{"formula": "Ta3Mo2Rh", "sg": "Cmmm", "xc": "r²SCAN", "energy above the convex hull [meV per atom]": 0.0, "cohesive energy (E_coh) [eV per atom]": 7.11, "D(E_F) [per eV per atom]": 0.38, "unenhanced Sommerfeld coefficient γ [mJ/(mol K²)]": 5.34, "density [g/cc]": 14.18, "formation energy with SOC [eV per atom]": -0.355}
{"formula": "TaVSi", "sg": "P-62m", "xc": "r²SCAN", "energy above the convex hull [meV per atom]": 58, "cohesive energy (E_coh) [eV per atom]": 6.39, "D(E_F) [per eV per atom]": 0.24, "unenhanced Sommerfeld coefficient γ [mJ/(mol K²)]": 1.74, "density [g/cc]": 9.81, "formation energy with SOC [eV per atom]": -0.623}
{"formula": "ordered Hf0.75Zr2.25O", "sg": "R32", "xc": "r²SCAN", "energy above the convex hull [meV per atom]": 4, "cohesive energy (E_coh) [eV per atom]": 6.61, "D(E_F) [per eV per atom]": 0.35, "unenhanced Sommerfeld coefficient γ [mJ/(mol K²)]": 3.28, "density [g/cc]": 8.30, "formation energy with SOC [eV per atom]": -1.504}
{"formula": "La2Au4GaAl3", "sg": "P-4m2", "xc": "r²SCAN", "energy above the convex hull [meV per atom]": 8, "cohesive energy (E_coh) [eV per atom]": 4.33, "D(E_F) [per eV per atom]": 0.52, "unenhanced Sommerfeld coefficient γ [mJ/(mol K²)]": 12.4, "density [g/cc]": 9.71, "formation energy with SOC [eV per atom]": -0.842}
{"formula": "ordered W0.25Mo0.75S2", "sg": "P-6m2", "xc": "r²SCAN+rVV10", "phonon contribution to the entropy (T = 50 K) [J/(mol K)]": 3.6, "phonon contribution to the entropy (T = 100 K) [J/(mol K)]": 13.8, "phonon contribution to the entropy (T = 200 K) [J/(mol K)]": 40.2, "phonon contribution to the entropy (T = 298 K) [J/(mol K)]": 63.0, "phonon contribution to the entropy (T = 600 K) [J/(mol K)]": 110.4, "phonon contribution to the entropy (T = 1000 K) [J/(mol K)]": 147.6}
{"formula": "C40 TaSi2", "sg": "P6422", "experiment": "Sommerfeld coefficient 3.21 mJ/(mol K²) (low-temperature specific heat), plasma energy 2.6 eV (Drude fit to optical constants)", "xc": "r²SCAN", "Δ_SC [meV]": 0.041, "London magnetic penetration depth [nm]": 63, "coherence length in the superconducting state [nm]": 1800, "electronic specific heat coefficient γ including electron-phonon enhancement [mJ/(K² mol of formula units)]": 2.9, "spin-summed Fermi-level DOS [per eV per atom]": 0.30, "unscreened plasma frequency [eV]": 3.7}
{"formula": "Ca2Pt3Al9", "sg": "Cmcm", "xc": "r²SCAN", "isochoric molar heat capacity at 50 K [J/(mol K)]": 57, "isochoric molar heat capacity at 100 K [J/(mol K)]": 161, "isochoric molar heat capacity at 200 K [J/(mol K)]": 273, "isochoric molar heat capacity at 298 K [J/(mol K)]": 311, "isochoric molar heat capacity at 600 K [J/(mol K)]": 339, "isochoric molar heat capacity at 1000 K [J/(mol K)]": 346}
{"formula": "SrMgZnGa2", "sg": "I-4m2", "xc": "r²SCAN", "energy above the convex hull [meV per atom]": 24, "cohesive energy (E_coh) [eV per atom]": 2.52, "D(E_F) [per eV per atom]": 0.36, "unenhanced Sommerfeld coefficient γ [mJ/(mol K²)]": 4.20, "density [g/cc]": 4.80}
{"formula": "MgZr2In5", "sg": "Pbam", "xc": "r²SCAN", "energy above the convex hull [meV per atom]": 10, "cohesive energy (E_coh) [eV per atom]": 3.48, "D(E_F) [per eV per atom]": 0.34, "unenhanced Sommerfeld coefficient γ [mJ/(mol K²)]": 6.40, "density [g/cc]": 7.42}
{"formula": "Ca3Sc2HfAs6", "sg": "C2/m", "xc": "r²SCAN", "energy above the convex hull [meV per atom]": 64, "cohesive energy (E_coh) [eV per atom]": 4.51, "D(E_F) [per eV per atom]": 0.35, "unenhanced Sommerfeld coefficient γ [mJ/(mol K²)]": 9.8, "density [g/cc]": 5.01, "formation energy with SOC [eV per atom]": -1.351}
{"formula": "V2CrB6", "sg": "P6/mmm", "xc": "PBEsol+DMFT", "Sommerfeld coefficient γ [mJ/(mol K²)]": 16.353}
{"formula": "Nb6IrRh", "sg": "Pm-3", "xc": "GGA-PBEsol", "average linear thermal expansion coefficient at 300 K [ppm/°C]": 5.559, "Grüneisen coefficient at a temperature of 300 K": 1.589, "C_p at 300 K [J/(mol K)]": 194.80, "entropy at 298.15 K [J/(mol K)]": 266.72}
{"formula": "Mg2RhSi", "sg": "P6_3/mmc", "xc": "r²SCAN", "energy above the convex hull [meV per atom]": 0.0, "cohesive energy (E_coh) [eV per atom]": 3.97, "D(E_F) [per eV per atom]": 0.19, "unenhanced Sommerfeld coefficient γ [mJ/(mol K²)]": 1.76, "density [g/cc]": 4.47}
{"formula": "Co2CrGa", "sg": "Fm-3m", "xc": "r²SCAN", "phonon contribution to the entropy (T = 50 K) [J/(mol K)]": 4.8, "phonon contribution to the entropy (T = 100 K) [J/(mol K)]": 25.6, "phonon contribution to the entropy (T = 200 K) [J/(mol K)]": 72.4, "phonon contribution to the entropy (T = 298 K) [J/(mol K)]": 107.2, "phonon contribution to the entropy (T = 600 K) [J/(mol K)]": 173.6, "phonon contribution to the entropy (T = 1000 K) [J/(mol K)]": 223.6}
{"formula": "CoPd", "sg": "P2_1/m", "xc": "PBEsol+DMFT", "Sommerfeld coefficient γ [mJ/(mol K²)]": 79.56}
{"formula": "CuAlGeS4", "sg": "I-4", "xc": "r²SCAN", "phonon contribution to the entropy (T = 50 K) [J/(mol K)]": 16.8, "phonon contribution to the entropy (T = 100 K) [J/(mol K)]": 56.0, "phonon contribution to the entropy (T = 200 K) [J/(mol K)]": 130.2, "phonon contribution to the entropy (T = 298 K) [J/(mol K)]": 186.9, "phonon contribution to the entropy (T = 600 K) [J/(mol K)]": 300.3, "phonon contribution to the entropy (T = 1000 K) [J/(mol K)]": 387.1}